formula & symmetry & system & functional & remark & result & observed \\
\hline
ordered GeS0.5Se0.5 & #11 & - & HSE06@PBE & - & computed energy band gap 1.42 eV & GeS0.5Se0.5 (alloy, Pnma): band gap = 1.28 eV (optical absorption) \\
Sc2TiSiO7 & Cm & (010) surface, 8.7 Å film & SevenNet-0 (machine-learned potential) & - & surface energy γ 1.17 J/m² & - \\
RhCuIn2 & #123 & - & PET-OMat-S (machine-learned potential) & - & c11 103.3 GPa; c12 104.9 GPa; c13 102.0 GPa; c33 113.7 GPa; c44 45.93 GPa & - \\
ordered Si0.5Ge0.5 & #187 & -1.5% biaxial strain in the (10-10) plane & PBEsol & doubtful: the gap is so narrow that the bands may be crossed or inverted & computed smallest direct gap 0.285 eV & - \\